DFT results

[DFT-PBEsol] TiNbN2 in P-6m2: entropy at 298.15 K = 58.36 J/(mol K)
[DFT-PBEsol] zinc-blende ZnSe: mean linear thermal expansion coefficient at 300 K = 7.436 10⁻⁶/K, mean Grüneisen parameter at 300 K = 0.834, heat capacity at constant pressure at 300 K = 47.54 J/(mol K), entropy at 298.15 K = 72.28 J/(mol K) [lab value: linear thermal expansion coefficient = 7.1 10⁻⁶/K (300 K), Grüneisen parameter = 0.75 (high-temperature value, thermal expansion), heat capacity = 49 J/(mol K) (sphalerite), standard entropy = 72.12 J/(mol K) (298 K, from fit to measured heat capacities, calorimetry)]
[DFT-PBEsol] CaTl in R-3m: mean linear thermal expansion coefficient at 300 K = 20.14 10⁻⁶/K, mean Grüneisen parameter at 300 K = 1.525, heat capacity at constant pressure at 300 K = 50.74 J/(mol K), entropy at 298.15 K = 96.12 J/(mol K)
[PET-OMAD-S (machine-learned potential)] AlB2-type scandium diboride (ScB2) in P6/mmm, P = 10 GPa: entropy at 298.15 K = 31.77 J/(mol K)
[DFT-PBEsol] Li2AuSn in F-43m: lowest optical phonon at the zone centre (negative if imaginary) = 116.4 cm⁻¹, mean linear thermal expansion coefficient at 300 K = 20.30 10⁻⁶/K, mean Grüneisen parameter at 300 K = 1.761, heat capacity at constant pressure at 300 K = 94.48 J/(mol K), entropy at 298.15 K = 135.72 J/(mol K)
[DFT-PBEsol] rock-salt tantalum carbide (TaC): mean linear thermal expansion coefficient at 300 K = 5.414 10⁻⁶/K, mean Grüneisen parameter at 300 K = 2.007, heat capacity at constant pressure at 300 K = 37.40 J/(mol K), entropy at 298.15 K = 41.78 J/(mol K) [lab value: linear thermal expansion coefficient = 6.3 10⁻⁶/K (fcc), heat capacity = 8.76 cal/(mol K) (298.15 K, low-temperature calorimetry), standard entropy = 42.4 J/(mol K) (B1, 298 K)]
[PET-OMAD-S (machine-learned potential)] BaScGeH in P-6m2: lowest optical phonon at the zone centre (negative if imaginary) = 103.6 cm⁻¹, mean linear thermal expansion coefficient at 300 K = 18.15 10⁻⁶/K, thermal expansion coefficient across the c axis at 300 K = 5.073 10⁻⁶/K, thermal expansion coefficient along the c axis at 300 K = 44.31 10⁻⁶/K, mean Grüneisen parameter at 300 K = 1.503, heat capacity at constant pressure at 300 K = 83.84 J/(mol K)
[PBEsol with the coupling to phonons] PdBi2 in Pa-3: Sommerfeld coefficient γ = 3.87 mJ/(mol K²) [lab value: PdBi2 (β, I4/mmm): Sommerfeld coefficient = 7.56 mJ/(mol K²) (single crystal, specific heat)]
[PET-OMAD-S (machine-learned potential)] BGaP2 in P-4m2: lowest optical phonon at the zone centre (negative if imaginary) = 157.6 cm⁻¹, mean linear thermal expansion coefficient at 300 K = 4.656 10⁻⁶/K, thermal expansion coefficient across the c axis at 300 K = 2.928 10⁻⁶/K, thermal expansion coefficient along the c axis at 300 K = 8.113 10⁻⁶/K, mean Grüneisen parameter at 300 K = 0.774, heat capacity at constant pressure at 300 K = 77.00 J/(mol K)
[a learned potential, harmonic, on a structure that the potential relaxed and DFT didn't] KBSe2 in C2/c, element: K: zero-point energy by a learned potential = 46.5 meV per atom, vibrational entropy at 298 K by a learned potential = 118.8 J/(mol K), mean frequency of K's vibrations by a learned potential = 119 cm⁻¹, root-mean-square displacement of K along one axis at 298 K by a learned potential = 0.132 Å
[DFT-PBEsol] PbSnSeTe in R3m: lowest optical phonon at the zone centre (negative if imaginary) = 41.76 cm⁻¹, mean linear thermal expansion coefficient at 300 K = 19.08 10⁻⁶/K, mean Grüneisen parameter at 300 K = 2.079, heat capacity at constant pressure at 300 K = 101.88 J/(mol K), entropy at 298.15 K = 201.96 J/(mol K)
[DFT-PBEsol] AlB2-type lutetium diboride (LuB2): mean linear thermal expansion coefficient at 300 K = 5.984 10⁻⁶/K, mean Grüneisen parameter at 300 K = 1.255, heat capacity at constant pressure at 300 K = 53.31 J/(mol K), entropy at 298.15 K = 49.86 J/(mol K)
[r2SCAN+D4, harmonic] HgTiO3 in C2/m: ratio of the lowest phonon gap's upper edge to its lower (1 if there is no gap) by r2SCAN = 1, zero-point energy by r2SCAN = 62.6 meV per atom, vibrational entropy at 298 K by r2SCAN = 113.5 J/(mol K)
[DFT-PBEsol] TiNbC2 in P4/mmm: lowest optical phonon at the zone centre (negative if imaginary) = 264.1 cm⁻¹, mean linear thermal expansion coefficient at 300 K = 5.475 10⁻⁶/K, thermal expansion coefficient across the c axis at 300 K = 5.604 10⁻⁶/K, thermal expansion coefficient along the c axis at 300 K = 5.218 10⁻⁶/K, mean Grüneisen parameter at 300 K = 1.717, heat capacity at constant pressure at 300 K = 72.20 J/(mol K)
[DFT-PBEsol] osmium disulfide (OsS2) in Pnnm: lowest optical phonon at the zone centre (negative if imaginary) = 129.4 cm⁻¹, mean linear thermal expansion coefficient at 300 K = 5.772 10⁻⁶/K, mean Grüneisen parameter at 300 K = 1.451, heat capacity at constant pressure at 300 K = 62.67 J/(mol K), entropy at 298.15 K = 61.50 J/(mol K) [lab value: OsS2 (cubic, Pa-3): heat capacity = 62.18 J/(mol K) (298 K), standard entropy = 55 J/(mol K) (298 K)]
[DFT-PBEsol] wurtzite mercury sulfide (HgS) in P63mc: lowest optical phonon at the zone centre (negative if imaginary) = 24.67 cm⁻¹, thermal expansion coefficient along the c axis at 300 K = 7.241 10⁻⁶/K, mean Grüneisen parameter at 300 K = 0.354, heat capacity at constant pressure at 300 K = 47.04 J/(mol K), entropy at 298.15 K = 87.68 J/(mol K) [lab value: HgS (P3121): linear thermal expansion coefficient = 18.8 10⁻⁶/K (along c, 293 to 473 K); HgS (P3221): heat capacity = 48.4 J/(mol K) (at 298 K); HgS (phase not stated): standard entropy = 82.4 J/(mol K) (298 K)]
[PET-OMAD-S (machine-learned potential)] Ga3NP2 in P3m1: entropy at 298.15 K = 150.60 J/(mol K)
[DFT-PBEsol] rock-salt cesium chloride (CsCl) in Fm-3m: mean linear thermal expansion coefficient at 300 K = 36.71 10⁻⁶/K, mean Grüneisen parameter at 300 K = 1.634, heat capacity at constant pressure at 300 K = 51.88 J/(mol K), entropy at 298.15 K = 104.86 J/(mol K) [lab value: CsCl (CsCl structure, Pm-3m): linear thermal expansion coefficient = 45.6 10⁻⁶/K (270 K, optical interference); CsCl (Pm-3m): Grüneisen parameter = 1.98 (298.15 K, thermodynamic); CsCl (cubic, Pm-3m): heat capacity = 52.46 J/(mol K), standard entropy = 101.2 J/(mol K) (298 K)]
[PET-OMAD, quasi-harmonic to first order, at constant pressure (on a structure that the potential relaxed and DFT didn't)] Ca3Ag3Sb2P in P-62m: heat capacity at constant pressure at 300 K by a learned potential = 226.8 J/(mol K)
[r2SCAN, quasi-harmonic to first order, at constant pressure, with the electrons' part, if any] Mo2P3 in P-6m2: heat capacity at constant pressure at 300 K by r2SCAN = 104.5 J/(mol K)
[DFT-PBEsol] Sc3BPb in Pm-3m: lowest optical phonon at the zone centre (negative if imaginary) = 110.2 cm⁻¹, mean linear thermal expansion coefficient at 300 K = 9.290 10⁻⁶/K, mean Grüneisen parameter at 300 K = 1.301, heat capacity at constant pressure at 300 K = 110.00 J/(mol K), entropy at 298.15 K = 145.75 J/(mol K)
[a learned potential, harmonic, on a structure that the potential relaxed and DFT didn't] GeIr2Se3 in P21, element: Ge: ratio of the lowest phonon gap's upper edge to its lower (1 if there is no gap) by a learned potential = 1.08, zero-point energy by a learned potential = 36.5 meV per atom, vibrational entropy at 298 K by a learned potential = 173.4 J/(mol K), mean frequency of Ge's vibrations by a learned potential = 222 cm⁻¹, root-mean-square displacement of Ge along one axis at 298 K by a learned potential = 0.060 Å
[DFT-PBEsol] B1 yttrium bismuthide (YBi): heat capacity at constant pressure at 300 K = 49.40 J/(mol K), entropy at 298.15 K = 87.24 J/(mol K)
[PET-OMAD, quasi-harmonic to first order, at constant pressure (on a structure that the potential relaxed and DFT didn't)] anatase TiO2 in I41/amd: heat capacity at constant pressure at 300 K by a learned potential = 57.3 J/(mol K) [lab value: heat capacity = 55.3 J/(mol K) (anatase, 298.15 K)]